Calculated properties

Ba<sub>7</sub>AgAu<sub>4</sub> in Cm, #8 by r²SCAN → E above hull 33 meV/atom, cohesion energy 3.13 eV per atom, D(E<sub>F</sub>) 0.68 per eV per atom, Sommerfeld parameter γ from the bare DOS at E<sub>F</sub> 19.2 mJ/(mol K²), density 6.23 g/cm^3, heat of formation with spin-orbit effects included -0.554 eV per atom
schiavinatoite (NbBO<sub>4</sub>) by r2SCAN, quasi-harmonic to first order, at constant pressure, with the electrons' part, if any → constant-pressure heat capacity C<sub>p</sub> at 300 K computed with the r2SCAN functional 90.0 J/(mol K)
PtCuZn<sub>4</sub> in C2/m, #12 by r²SCAN → E above hull 54 meV/atom, cohesion energy 2.85 eV per atom, D(E<sub>F</sub>) 0.28 per eV per atom, Sommerfeld parameter γ from the bare DOS at E<sub>F</sub> 3.96 mJ/(mol K²), density 10.62 g/cm^3, heat of formation with spin-orbit effects included -0.265 eV per atom
Cr2F5 in C2/c by r2SCAN+U → C<sub>V</sub> at 50 K 25.9 J/(mol K), C<sub>V</sub> at 100 K 67.2 J/(mol K), C<sub>V</sub> at 200 K 118.3 J/(mol K), C<sub>V</sub> at 298 K 142.1 J/(mol K), C<sub>V</sub> at 600 K 165.2 J/(mol K), C<sub>V</sub> at 1000 K 170.8 J/(mol K)
Rh<sub>6</sub>Ga<sub>2</sub>B in Fm-3m, #225 by r²SCAN → E above hull 49 meV/atom, cohesion energy 5.33 eV per atom, D(E<sub>F</sub>) 0.66 per eV per atom, Sommerfeld parameter γ from the bare DOS at E<sub>F</sub> 13.95 mJ/(mol K²), density 10.64 g/cm^3
TiNiSi<sub>4</sub> in R-3m, #166 by PBEsol → frequency of the lowest Γ-point optical mode (negative values denote imaginary frequencies) 157.9 cm-1, average linear CTE at 300 K 8.288 ppm/°C, in-plane (⊥ c) coefficient of linear thermal expansion at 300 K 7.723 ppm/°C, α<sub>c</sub> at 300 K 9.420 ppm/°C, Grüneisen parameter at 300 K 1.430, C<sub>p</sub> at 300 K 129.84 J/(mol K)
RhGe in P21/c by r²SCAN → E above hull 64 meV/atom, cohesion energy 5.15 eV per atom, D(E<sub>F</sub>) 0.11 per eV per atom, Sommerfeld parameter γ from the bare DOS at E<sub>F</sub> 0.52 mJ/(mol K²), density 10 g/cm^3; vs measured: RhGe (P213): Sommerfeld coefficient 0.4 mJ/(mol K²) (at low temperatures, from the heat capacity, on a single crystal); RhGe (Pnma): density 9.7 g/cm³ (experimental, not X-ray)
La<sub>3</sub>YCo<sub>4</sub> in Imm2, #44 by PBEsol+DMFT → Sommerfeld parameter γ 76.472 mJ/(mol K²)
ScCoGa in P-62m, #189, double counting: fixed, bands: pbesol, kelvin: 600 by PBEsol+DMFT at 600 K with a fixed double counting → spectral weight on magnetic ions normalised to the total at the poorer edge of the DMFT energy gap, assigned 0 if there is no gap or a broad band sets it 0.00 %, electronic heat capacity coefficient by DMFT 6.9 mJ/(mol K²)
K<sub>5</sub>Np<sub>2</sub>F<sub>12</sub> in P-1, #2 by r2SCAN+U → E above hull 48 meV/atom, D(E<sub>F</sub>) 0.46 per eV per atom, Sommerfeld parameter γ from the bare DOS at E<sub>F</sub> 20.7 mJ/(mol K²), density 4.31 g/cm^3, density of states at the Fermi energy including spin-orbit interaction 0.51 per eV per atom
ordered In<sub>0.5</sub>Ga<sub>0.5</sub>Sn in P4/mmm, #123 by r²SCAN → E above hull 184 meV/atom, cohesion energy 2.76 eV per atom, D(E<sub>F</sub>) 0.47 per eV per atom, Sommerfeld parameter γ from the bare DOS at E<sub>F</sub> 2.22 mJ/(mol K²), density 6.99 g/cm^3, heat of formation with spin-orbit effects included 0.187 eV per atom
ordered SrGa<sub>2.5</sub>Al<sub>1.5</sub> in Ibam, #72 by r²SCAN → E above hull 26 meV/atom, cohesion energy 3.27 eV per atom, D(E<sub>F</sub>) 0.21 per eV per atom, Sommerfeld parameter γ from the bare DOS at E<sub>F</sub> 2.45 mJ/(mol K²), density 4.72 g/cm^3
CsCl-type indium(II) telluride (InTe) by r2SCAN+rVV10 → E above hull 322 meV/atom, cohesion energy 2.69 eV per atom, D(E<sub>F</sub>) 0.58 per eV per atom, Sommerfeld parameter γ from the bare DOS at E<sub>F</sub> 2.74 mJ/(mol K²), density 7.17 g/cm^3, heat of formation with spin-orbit effects included -0.119 eV per atom; vs measured: InTe (I4/mcm): formation enthalpy -0.373 eV/atom (298 K); InTe (tetragonal, I4/mcm): density 6.29 g/cm³
BaGe<sub>2</sub>As<sub>2</sub> in P4<sub>2</sub>mc, #105 by r2SCAN+rVV10 → S<sub>vib</sub> at 50 K 28.5 J/(mol K), S<sub>vib</sub> at 100 K 75.0 J/(mol K), S<sub>vib</sub> at 200 K 144.5 J/(mol K), S<sub>vib</sub> at 298 K 190.5 J/(mol K), S<sub>vib</sub> at 600 K 275.5 J/(mol K), S<sub>vib</sub> at 1000 K 338.5 J/(mol K)
TaNb3B4 in Cm by PBEsol+DMFT → Sommerfeld parameter γ 5.176 mJ/(mol K²)
PdSb(s) by r²SCAN → ΔV/V on formation from the elements -11.3 %, ΔH<sub>f</sub> -84.2 kJ/mol, energy with respect to the most stable combination of other phases -6.6 kJ/mol
Fe<sub>3</sub>Ge in Pm-3m, #221 by PBEsol+DMFT → Sommerfeld parameter γ 112.04 mJ/(mol K²)
pyrite-type silicon(IV) oxide (SiO2) in Pa-3, #205 by PBEsol → frequency of the lowest Γ-point optical mode (negative values denote imaginary frequencies) 321.5 cm-1, average linear CTE at 300 K 4.772 ppm/°C, Grüneisen parameter at 300 K 1.453, C<sub>p</sub> at 300 K 43.68 J/(mol K), absolute entropy at 298.15 K 25.566 J/(mol K); vs measured: SiO2 (amorphous): linear thermal expansion coefficient 0.5 10⁻⁶/K (298 K); SiO2 (low quartz (α), P3121): heat capacity 44.39 J/(mol K) (298 K); SiO2 (phase not stated): standard entropy 42 J/(mol K) (298 K); SiO2 (quartz, P3121): Grüneisen parameter 0.653 (from expansion, bulk sound velocity and Cp at atmospheric pressure)
Sc<sub>2</sub>Mg<sub>5</sub>Al in Amm2, #38 by r²SCAN → E above hull 49 meV/atom, cohesion energy 2.63 eV per atom, D(E<sub>F</sub>) 0.58 per eV per atom, Sommerfeld parameter γ from the bare DOS at E<sub>F</sub> 10.88 mJ/(mol K²), density 2.30 g/cm^3
half-Heusler TiFeTe by PET-OMAD-S (machine-learned potential) → frequency of the lowest Γ-point optical mode (negative values denote imaginary frequencies) 228.1 cm-1, average linear CTE at 300 K 7.907 ppm/°C, Grüneisen parameter at 300 K 1.788, C<sub>p</sub> at 300 K 69.72 J/(mol K), absolute entropy at 298.15 K 87.00 J/(mol K)
Ba<sub>4</sub>BiI<sub>3</sub> in P2/c, #13 by r2SCAN+rVV10 → E above hull 4 meV/atom, cohesion energy 3.57 eV per atom, D(E<sub>F</sub>) 0.48 per eV per atom, Sommerfeld parameter γ from the bare DOS at E<sub>F</sub> 9.12 mJ/(mol K²), density 5.48 g/cm^3, heat of formation with spin-orbit effects included -1.577 eV per atom
ordered Sr<sub>0.5</sub>Ca<sub>0.5</sub>Al<sub>2</sub> in F-43m, #216 by r²SCAN → E above hull 18 meV/atom, cohesion energy 3.35 eV per atom, D(E<sub>F</sub>) 0.44 per eV per atom, Sommerfeld parameter γ from the bare DOS at E<sub>F</sub> 3.09 mJ/(mol K²), density 2.92 g/cm^3
BaCu<sub>2</sub>Sb<sub>2</sub> in P4/nmm, #129 by r²SCAN → E above hull 0.0 meV/atom, cohesion energy 3.53 eV per atom, D(E<sub>F</sub>) 0.32 per eV per atom, Sommerfeld parameter γ from the bare DOS at E<sub>F</sub> 3.75 mJ/(mol K²), density 7.14 g/cm^3, heat of formation with spin-orbit effects included -0.546 eV per atom
ScZrTi<sub>2</sub>P<sub>2</sub> in I4mm, #107 by PBEsol+DMFT → Sommerfeld parameter γ 13.344 mJ/(mol K²)
KLiTiF<sub>6</sub> in P312, #149 by r²SCAN → S<sub>vib</sub> at 50 K 25.2 J/(mol K), S<sub>vib</sub> at 100 K 73.8 J/(mol K), S<sub>vib</sub> at 200 K 162.0 J/(mol K), S<sub>vib</sub> at 298 K 231.3 J/(mol K), S<sub>vib</sub> at 600 K 372.6 J/(mol K), S<sub>vib</sub> at 1000 K 483.3 J/(mol K)
amorphous Al32Zn25P23B20 oxide by r2SCAN+rVV10 (remark: a learned potential made the glass) → vibrational entropy (300 K) 1.90 k_B per atom, zero-point energy 97.8 meV/atom
K<sub>3</sub>AcBi<sub>2</sub>S<sub>6</sub> in C2/m, #12 by r2SCAN+rVV10 → C<sub>V</sub> at 50 K 108 J/(mol K), C<sub>V</sub> at 100 K 208 J/(mol K), C<sub>V</sub> at 200 K 270 J/(mol K), C<sub>V</sub> at 298 K 286 J/(mol K), C<sub>V</sub> at 600 K 295 J/(mol K), C<sub>V</sub> at 1000 K 298 J/(mol K)
RbMo3S3 in P63/m by r²SCAN → E above hull 0.0 meV/atom, cohesion energy 4.74 eV per atom, D(E<sub>F</sub>) 0.007 per eV per atom, Sommerfeld parameter γ from the bare DOS at E<sub>F</sub> 0.112 mJ/(mol K²), density 4.92 g/cm^3
Y2Pd3PtIn2 in P3m1 by r²SCAN → E above hull 4 meV/atom, cohesion energy 4.81 eV per atom, D(E<sub>F</sub>) 0.58 per eV per atom, Sommerfeld parameter γ from the bare DOS at E<sub>F</sub> 10.88 mJ/(mol K²), density 9.47 g/cm^3, heat of formation with spin-orbit effects included -0.927 eV per atom
Ba5RhAu in C2/c by r²SCAN → E above hull 70 meV/atom, cohesion energy 3.03 eV per atom, D(E<sub>F</sub>) 0.53 per eV per atom, Sommerfeld parameter γ from the bare DOS at E<sub>F</sub> 8.82 mJ/(mol K²), density 4.78 g/cm^3, heat of formation with spin-orbit effects included -0.301 eV per atom
HfP in R3m by r²SCAN → E above hull 54 meV/atom, cohesion energy 6.26 eV per atom, D(E<sub>F</sub>) 0.16 per eV per atom, Sommerfeld parameter γ from the bare DOS at E<sub>F</sub> 0.76 mJ/(mol K²), density 9.67 g/cm^3, heat of formation with spin-orbit effects included -1.381 eV per atom; vs measured: HfP (hexagonal, P63/mmc): density 9.78 g/cm³ (theoretical density)
Ru2AuAl3 in P4/mmm by r²SCAN → E above hull 10 meV/atom, cohesion energy 5.16 eV per atom, D(E<sub>F</sub>) 0.21 per eV per atom, Sommerfeld parameter γ from the bare DOS at E<sub>F</sub> 2.94 mJ/(mol K²), density 9.47 g/cm^3, heat of formation with spin-orbit effects included -0.701 eV per atom